Simulation summary

ordoñezite (zinc antimonate) by vdW-DF3-opt2 -> volume per atom 11.6 Å^3/atom [experimental value: volume = 11.19 Å³/atom (diffraction)]
HoNa3Br6 (space group #146) by r²SCAN+rVV10 -> energy separation between the two highest valence bands 0.00 eV
TaCu2CsSe4 (space group #40) by the study of doping limits (r²SCAN+rVV10, against HSE06's band edges) -> n-type doping limit below the conduction band minimum 0.84 eV, p-type doping limit relative to the valence band maximum -0.33 eV, minimum of the electron and hole doping limits -0.33 eV
TiNaRbO3 (101) (space group #15), O-terminated, with RbNaTiO beneath, from the bulk band edges by HSE06 -> surface electron affinity (EA) 0.85 eV